First-principles data

compound & space group & theory & remark & highest zone-center phonon frequency [cm⁻¹] & experiment \\
\hline
BiPO$_{4}$ & I4$_{1}$/amd, no. 141 & PET-OMAD-S (machine-learned potential) & without LO-TO splitting & 988 & BiPO4 (P21/c): highest zone-centre phonon 1076 cm⁻¹ (FTIR of powder) \\